formula	symmetry	case	theory	result	measured
ZnGeO3 ilmenite	-	biaxially strained by -1.5% in the (11-20) plane	hybrid DFT (HSE06)	theoretical smallest direct gap 4.711 eV	-
InGaN2	P3m1	uniaxially strained by -3% along [0001]	r²SCANh	theoretical smallest direct gap 1.518 eV; energy relative to the unstrained cell 10.53 meV/atom; uniaxial stress, positive in tension -8.066 GPa	In0.5Ga0.5N (alloy, wurtzite, P63mc): band gap 1.75 eV (film, 295 K, optical absorption)
In2HfZrF10	Cm	in the unit cell of In2ZrTiF10	hybrid DFT (HSE06)	theoretical smallest direct gap 4.213 eV	-
SiC	P3m1	+1.5% biaxial strain in the (11-20) plane	hybrid DFT (HSE06)	theoretical smallest direct gap 3.763 eV; energy relative to the unstrained cell 8.311 meV/atom; mean in-plane stress, positive in tension 8.446 GPa	unstrained SiC (3C, F-43m): smallest direct gap 6.0 eV (298 K)